Calculated properties

r²SCAN predicts that the (100) surface of Mg2CoRh5B2 [P4/mbm] (ending in B over Rh) has a work function of 5.1 eV.
r²SCAN gives a (110)-oriented surface of tetragonal Sc3Au2Cu [P4/mmm, no. 123] (t_film = 7.0 Å) a work function of 3.6 eV.
r²SCAN predicts that a (100)-oriented surface of tetragonal Hf5As4 [I4/m, no. 87] has a work function of 3.7 eV.
vdW-DF3-opt1 predicts that the (100) surface of Au2SnBi [Pmmn] (8.8 Å film) has a work function of 4.5 eV.
r²SCAN gives a (1-10)-oriented surface of triclinic ordered Mn2Ga0.5Al0.5 [P-1, no. 2] (GaAl termination above 2 Mn) a work function of 4.4 eV.
LDA gives a nanosheet of ZrSnSSe3 (remark: doubtful) a work function of 6.1 eV.
r²SCAN gives a (10-1)-oriented surface of monoclinic SrCa2YS4 [P2/m, no. 10] (CaYS2 termination above SrCaS2) a work function of 1.9 eV.
r²SCAN gives a (10-10)-oriented surface of hexagonal Fe2Al5 [P63/mmc, no. 194] a work function of 4.3 eV.
r²SCAN gives a (110)-oriented surface of orthorhombic La2Ni3 [Cmce, no. 64] (a half layer of Ni termination above LaNi) a work function of 2.7 eV.
r²SCAN predicts that the (310) surface of Pd5B2 [C2/c] has a work function of 4.9 eV.
r²SCAN gives a (010)-oriented surface of monoclinic Sc3Co2Si4 [C2/m, no. 12] (Sc3Co2Si4 termination above Sc3Co2Si4) a work function of 4.3 eV.
r²SCAN gives a (010)-oriented surface of monoclinic Ba8Ca2Mg [C2/m, no. 12] (Ba8Ca2Mg termination above Ba8Ca2Mg) a work function of 2.5 eV.
r²SCAN gives a (010)-oriented surface of orthorhombic Eu2Rh5B4 [Fmmm, no. 69] (Eu2Rh termination above 2 B) a work function of 3.2 eV.
HSE06 predicts that a (100)-cut slab of HfTaSi (thickness: approx. 11 Å, indexing: ordered cell, substitution: Zr for outermost Ta) has a work function of 3.8 eV.
LDA predicts that a (100)-oriented surface of perovskite SrIrO3 (t_film = 5.6 Å) (remark: doubtful) has a work function of 4.4 eV. As measured, SrIrO3 (orthorhombic perovskite, Pnma) has a work function of 5.3 eV (film, XPS secondary electron cut-off).
r²SCAN gives a (201)-oriented surface of orthorhombic CaAg2Ga [Pnma, no. 62] a work function of 3.6 eV.
r²SCAN predicts that a (103)-oriented surface of orthorhombic Sc3Ag4Al4 [Immm, no. 71] has a work function of 3.4 eV.
r²SCAN gives a (10-11)-oriented surface of hexagonal Sc2ZrO [P63/mmc, no. 194] (a half layer of O termination above Zr) a work function of 3.5 eV.
r2SCAN+rVV10 predicts that a (101)-oriented surface of tetragonal Ga2Se3 [I41md, no. 109] (a half layer of Ga termination above Se) has a work function of 5.3 eV.
r²SCAN gives the (001) surface of SmAg2Si2 [I4/mmm] (ending in Si over Sm) a work function of 4.8 eV.
r²SCAN predicts that the (11-20) surface of WMoCr [P3m1] (6.5 Å film) has a work function of 4.8 eV.
r²SCAN predicts that a (111)-oriented surface of cubic DySe [Fm-3m, no. 225] (Dy termination above Se) has a work function of 3.8 eV.
r²SCAN predicts that a (0001)-oriented surface of rhombohedral LaMg2Ni9 [R-3m, no. 166] (a half layer of Ni termination above Mg) has a work function of 3.5 eV.
HISS gives a (110)-oriented surface of filled Re3B-type V3PN (t_film = 5.9 Å) a work function of 3.9 eV.
r²SCAN gives the (103) surface of Hf2Hg [I4/mmm] a work function of 4.3 eV.
r²SCAN predicts that a (111)-oriented surface of cubic Ru3Sn7 [Im-3m, no. 229] (Sn termination above Ru3Sn3) has a work function of 4.3 eV.
r²SCAN predicts that the (001) surface of Sr2RuRhSi2 [P-4m2] (ending in Sr over Si) has a work function of 2.5 eV.
r²SCAN gives the (100) surface of Sc4HfAg3 [P4/mmm] (ending in 4 Sc over HfAg3) a work function of 3.1 eV.
r2SCAN+rVV10 predicts that a (11-20)-oriented surface of hexagonal ZrI3 [P63/mcm, no. 193] (I (out of 3 I) termination above 2 I (out of 3 I) and 2 Zr) has a work function of 3.9 eV.
PBEsol predicts that the (100) surface of Sc2Co2Si [Immm] (7.5 Å film) has a work function of 3.8 eV.
r2SCAN+rVV10 gives a (10-14)-oriented surface of rhombohedral CuSb3 [R-3m, no. 166] a work function of 4.3 eV.
r²SCAN gives a (100)-oriented surface of monoclinic Sc2In3GaN6 [C2/m, no. 12] (t_film = 14.4 Å) a work function of 4.1 eV.